Computed values

With r2SCAN with HSE06 band edges, we obtain for v_Ge in LiAlGe (F-43m, no. 216) (in the growth environment that most promotes this defect) (remark: further charges may be stable) a defect formation energy at mid-gap of 2.67 eV.

With r2SCAN, we obtain for La2ScZn3 (P63/mmc) an ε_1 at 633 nm of -11 and an ε″(633 nm) of 22.

With r2SCAN, we obtain for Al5N3PAs (R3m, no. 160) (in the Ga5N3PAs lattice) a calculated band gap E_g of 0.00 eV.

With r2SCAN, we obtain for La6N5F (C2/m, no. 12) an electric field gradient (EFG) V_zz at fluorine nuclei of 0.16 ×10²¹ V/m² and a F quadrupolar asymmetry parameter η_Q of 0.30.

Calculations on Gd3U2O10 (Cm, no. 8) with HSE06 yield a maximum absolute local magnetic moment on Gd (atomic-sphere integration) of 6.89 Bohr magnetons and a maximum absolute local magnetic moment on U (atomic-sphere integration) of 0.87 Bohr magnetons.

With r2SCAN+rVV10, we obtain for CrSCl (Pmmn, no. 59) a calculated density of 3.32 g/cm³, a signed distance to the hull of all other phases (positive above) of 0 meV per atom and a cohesive energy (E_coh) of 4.01 eV per atom.

Calculations on NbZr4Zn3 (P4/mmm, no. 123) with r2SCAN-L yield a volume of 19.0 Å³/atom.

Calculations on ZnYInGeN4 (C2, no. 5) with TPSSh yield a calculated band gap E_g of 1.96 eV.

With r2SCAN, we obtain for CaCu9Ag2 (R-3m, no. 166) an electron occupation of the 3d subshell per copper atom of 9.8, a mean energy of the filled copper 3d states measured from the Fermi level of -3.01 eV, an electron occupation of the 4d subshell per silver atom of 9.9 and a mean energy of the filled silver 4d states measured from the Fermi level of -4.83 eV.

With PBEsol, we obtain for Ca_i^{×} in Ca2Pt3AlGe4 (P-4m2, no. 115) (30 atoms per supercell, pure elements as reference) a defect formation enthalpy ΔH_f of 2.26 eV.

Calculations on In2Al4P5Sb (P3m1, no. 156) with PBEsol yield a volume of 23.4 Å³/atom.

With r2SCAN, we obtain for KLiCuF6 (C2/m, no. 12) a ΔE_hull of 59 meV per atom, a cohesive energy (E_coh) of 3.43 eV per atom and a calculated density of 3.19 g/cm³.

With r2SCAN, we obtain for Sr2RuInO6 (Fm-3m) (remark: not the ground state) a lowest q = 0 optical phonon frequency ν_opt (minus sign if imaginary) of -168.8 cm⁻¹.

With r2SCAN, we obtain for LaFeAsO (P4/nmm, no. 129) an elastic shear modulus of 46.0 GPa, a tensile modulus of 116 GPa, a Poisson ratio (ν) of 0.26, a calculated density of 6.48 g/cm³, a modulus of hydrostatic compression of 80.2 GPa and an elastic anisotropy (universal index) of 0.41. Measurements on it find a bulk modulus of 100 GPa (powder).

Calculations on Li2UHf2Se6 (C2/m, no. 12) with r2SCAN yield a N(E_F) with SOC of 0.31 per eV per atom.

With r2SCAN, we obtain for Cu2NiGeS4 (C2, no. 5) a mean Ni spin magnetic moment including the spin polarization it induces of 1.88 Bohr magnetons.

With r2SCAN+U, we obtain for SrZnNiF6(10-11) surface (P-31c, no. 163) (terminated by F (out of SrF2) over Zn, F, F, F and Ni and, on the other side, terminated by F over SrF (out of SrF2) and Zn) an averaged surface energy E_surf of 0.69 J/m², a filled surface-state level above E_v of 0.45 eV, a surface LUMO depth below the bulk conduction band minimum of 0.43 eV and a directionally averaged mean tensile surface stress f of 0.1 N/m.

Calculations on CrB-type ScSi (Cmcm) with r2SCAN yield a free-carrier plasma energy without interband screening of 4.00 eV, a minimum unscreened plasma energy over polarizations of 2.37 eV, a lowest-energy plasmon of 16.32 eV, a solar energy absorption of an opaque layer of 50 %, a visible light transmittance of a 10 nm film of 31 % and a width of the energy range where the principal components of Re ε differ in sign of 0.42 eV.

With r2SCAN+rVV10, we obtain for C11H16N2O4S (P21, no. 4) a mean atoms-in-molecules (AIM) basin volume for C of 8.0 Å3, a mean atoms-in-molecules (AIM) basin volume for H of 5.8 Å3, a mean atoms-in-molecules (AIM) basin volume for O of 17.4 Å3, a mean atoms-in-molecules (AIM) basin volume for N of 14.9 Å3 and a mean atoms-in-molecules (AIM) basin volume for S of 27.4 Å3.

With r2SCAN, we obtain for ordered Ga1.5Al0.5O3 (R-3, no. 148) a thermal pressure coefficient along the a axis at 300 K of 4.6 MPa/K, a b-axis thermal pressure coefficient at 300 K of 4.6 MPa/K and a compressive thermal stress along c per unit temperature rise in a fixed cell at 300 K of 4.6 MPa/K.

Calculations on the tetragonal PbTiO3(210)/cubic PtAs2(100) interface with r2SCAN+rVV10 yield a shortest film–substrate distance of 1.82 angstrom and an interface dipole potential of -1.01 eV.

Calculations on wurtzite MgTe (P63mc, no. 186) (ε_[11-20] = -2%, uniaxial) with LDA (remark: without LO-TO splitting) yield a top zone-centre optical mode of 272 cm⁻¹.

Calculations on a-In-Zn-O (cation ratio In:Zn = 92:8) with r2SCAN+rVV10 (remark: a learned potential made the glass) yield a mass density (ρ) of 6.783 g/cm³, a tensile modulus of 103.523 GPa, an average number of nearest neighbors per cation of 5.440, a bond length averaged over all bonds of 2.150 angstrom and a formation energy per atom of -1.745 eV per atom.

Calculations on WRu3 (Imm2, no. 44) with r2SCAN yield a reflectance at 450 nm of 67 %, a reflectance at 550 nm of 65 %, a reflectance at 633 nm of 66 % and a reflectance at 650 nm of 66 %.